Computed values

Compound; Space group; Case; Method; Result; lab value
B2 IrAl; -; -; DFT (PBEsol); volume per atom 13.4 A^3/atom; -
α-AlF3; R-3c; -; DFT (PBE); volume per atom 11.8 A^3/atom; volume 10.92 Å³/atom (diffraction)
orthorhombic Na2CuP; Cmcm; -; HSE06 hybrid DFT; theoretical VBM–CBM gap 1.31 eV; -
rock-salt LaS; Fm-3m; -2.4% biaxial strain in the (001) plane, other dimensions held; DFT (PBEsol); "frequency of the lowest Γ-point optical mode (negative values denote imaginary frequencies) 267.6 cm-1; phonon-limited basal-plane resistivity at 300 K 11.82 μΩ·cm; phonon resistivity ρ_ph parallel to c at T = 300 K 14.09 μΩ·cm; λ_e-ph 0.357; electron mean free path (EMFP) at 300 K 9.106 nm"; "unstrained LaS (NaCl type, Fm-3m): resistivity 30 μΩ cm; unstrained LaS (cubic, Fm-3m): resistivity 25 μΩ cm"